Computed values

r²SCAN gives π-phase Al9FeMg3Si5 an electron phonon coupling lambda of 0.44, a three lowest branches share of lambda of 17 %, a superconducting temperature of 0.74 K, a superconducting temperature anisotropic of 0.86 K, a superconducting temperature by McMillan's formula of 0.89 K and a superconducting temperature by Allen and Dynes formula of 0.90 K.
PBEsol+SOC predicts that Sb2Te [Cmcm] has an electron phonon coupling lambda of 0.87, a three lowest branches share of lambda of 25 %, a superconducting temperature of 4.3 K, a superconducting temperature anisotropic of 4.4 K, a superconducting temperature by McMillan's formula of 4.5 K and a superconducting temperature by Allen and Dynes formula of 4.7 K.
r²SCAN gives ScPd5As [P4/mmm] an electron phonon coupling lambda of 0.17, a three lowest branches share of lambda of 34 %, a superconducting temperature of 0.00 K, a superconducting temperature anisotropic of 0.00 K, a Sommerfeld coefficient with phonon enhancement of 4.4 mJ/(K² mol of formula units) and a states of both spins at Fermi level of 0.23 per eV per atom.
Experiment gives WB (Cmcm) a superconducting temperature of 2.8 K (by magnetic measurements). PBEsol+SOC gives β-WB [Cmcm] an electron phonon coupling lambda of 0.68, a three lowest branches share of lambda of 43 %, a superconducting temperature of 5.9 K, a superconducting temperature anisotropic of 6.2 K, a superconducting temperature by McMillan's formula of 6.7 K and a superconducting temperature by Allen and Dynes formula of 6.9 K.
r²SCAN gives Sc5As4Se [Immm] an electron phonon coupling lambda of 0.15, a three lowest branches share of lambda of 6 %, a superconducting temperature of 0.00 K, a superconducting temperature anisotropic of 0.00 K, a Sommerfeld coefficient with phonon enhancement of 5.6 mJ/(K² mol of formula units) and a states of both spins at Fermi level of 0.21 per eV per atom.
r²SCAN gives intermetallic LaPdAg [Pnma] an electron phonon coupling lambda of 0.29, a three lowest branches share of lambda of 15 %, a superconducting temperature of 0.00 K, a superconducting temperature anisotropic of 0.00 K, a Sommerfeld coefficient with phonon enhancement of 4.2 mJ/(K² mol of formula units) and a states of both spins at Fermi level of 0.47 per eV per atom.
As measured, SrNiSn3 (I4mm) has a superconducting temperature of 5 K. PBEsol+SOC gives SrNiSn3 [I4mm] an electron phonon coupling lambda of 0.31, a three lowest branches share of lambda of 29 %, a superconducting temperature of 0.00 K, a superconducting temperature anisotropic of 0.00 K, a Sommerfeld coefficient with phonon enhancement of 5.6 mJ/(K² mol of formula units) and a states of both spins at Fermi level of 0.36 per eV per atom.
r²SCAN predicts that rock salt BiSc [Fm-3m] has an electron phonon coupling lambda of 0.10, a three lowest branches share of lambda of 35 %, a superconducting temperature of 0.00 K, a superconducting temperature anisotropic of 0.00 K, a Sommerfeld coefficient with phonon enhancement of 0.78 mJ/(K² mol of formula units) and a states of both spins at Fermi level of 0.15 per eV per atom.
GGA-PBEsol gives gadolinium rhodium boride (GdRh3B2) [P6/mmm] an electron phonon coupling lambda (carriers by spin, minority) of 0.76 and a transport electron phonon coupling (carriers by spin, minority) of 0.80.
PBEsol+SOC predicts that intermetallic NiBi2 [C2/m] has an electron phonon coupling lambda of 0.50, a three lowest branches share of lambda of 26 %, a superconducting temperature of 0.63 K, a superconducting temperature anisotropic of 0.66 K, a superconducting temperature by McMillan's formula of 0.72 K and a superconducting temperature by Allen and Dynes formula of 0.73 K.